Calculated properties

formula, space group, case, theory, calculated energy gap [eV], observed
Ba₂Ag₂BeS₄, Fddd, -, HSE06 hybrid DFT, 2.67, -
HfTi3As2, I4mm, -, r2SCAN meta-GGA, 0.00, -
BiCdO₂Br, Cmcm, -, HSE06 hybrid DFT, 2.89, "BiCdO2Br (alloy, I4/mmm): band gap = 2.76 eV (nanostructure, diffuse reflectance)"
LiSn₃Se₄, Pm3̄m, -, r2SCAN+rVV10, 0.00, -
NaCl-type rubidium bromide, -, -, DFT (PBEsol), 4.23, band gap = 7.2 eV
KScO₂, R3̄m, -, WC, 3.62, -
InSb, F-43m, on the lattice of GaSb, r2SCAN meta-GGA, 1.16, "unstrained InSb (ZnS type, F-43m): band gap = 0.17 eV (298 K)"
Rb₂Cd(CO₃)₂, R3̄m, -, HSE06 hybrid DFT, 4.67, -